crystal & symmetry & functional & result & lab value \\
\hline
magnesium gold germanide Mg₄AuGe & P4/mmm, No. 123 & r2SCAN & E_hull 66 meV atom⁻¹; cohesive energy 2.72 eV atom⁻¹; density of states at the Fermi level 0.32 per eV per atom; bare electronic specific heat coefficient γ 4.56 mJ/(mol K²); D_calc 4.67 g cm⁻³; formation enthalpy with spin-orbit coupling -0.381 eV atom⁻¹ & - \\
neodymium aluminum nitride Nd₈Al₃N₆ & P3̄m1, No. 164 & r2SCAN, harmonic, at constant volume & CV(298 K) from r2SCAN harmonic phonons 377 J/(mol K) & - \\
Sc-Co-Zn compound ScCo₄Zn₈ & I4/mmm, No. 139 & r2SCAN & E_hull 8 meV atom⁻¹; cohesive energy 2.82 eV atom⁻¹; density of states at the Fermi level 0.41 per eV per atom; bare electronic specific heat coefficient γ 12.5 mJ/(mol K²); D_calc 7.55 g cm⁻³ & - \\
La-Zn-Sn compound La₂Zn₂Sn & Cmmm, No. 65 & r2SCAN & E_hull 46 meV atom⁻¹; cohesive energy 3.41 eV atom⁻¹; density of states at the Fermi level 0.71 per eV per atom; bare electronic specific heat coefficient γ 8.40 mJ/(mol K²); D_calc 6.82 g cm⁻³; formation enthalpy with spin-orbit coupling -0.594 eV atom⁻¹ & - \\
zirconium telluride ZrTe₂ & C2/m, No. 12 & PET-OMAD-S (machine-learned potential) & lowest zone-center optical phonon frequency (negative if imaginary) 46.82 cm^-1; average linear CTE at 300 K 17.44 ppm/°C; overall Grueneisen parameter (T = 300 K) 1.463; isobaric heat capacity Cp at T = 300 K 74.22 J/(mol K); S(298.15 K) 128.22 J/(mol K) & ZrTe2 (P-3m1): heat capacity = 74.1 J/(mol K) (298.15 K, low-temperature calorimetry), standard entropy = 124.2 J/(mol K) (298.15 K, low-temperature calorimetry) \\
A15 Ti3Hg & Pm-3n & PBEsol+DMFT & electronic specific heat coefficient Cel/T 12.716 mJ/(mol K²) & - \\
Rh-Ni-Pd compound Rh₄Ni₂Pd₃ & Immm, No. 71 & PBEsol+DMFT & electronic specific heat coefficient Cel/T 70.164 mJ/(mol K²) & - \\
Cr1 Se1 Te1 & C2/m, No. 12 & r2SCAN+rVV10 & E_hull 107 meV atom⁻¹; cohesive energy 3.47 eV atom⁻¹; density of states at the Fermi level 0.49 per eV per atom; bare electronic specific heat coefficient γ 3.45 mJ/(mol K²); D_calc 5.97 g cm⁻³; formation enthalpy with spin-orbit coupling -0.487 eV atom⁻¹ & - \\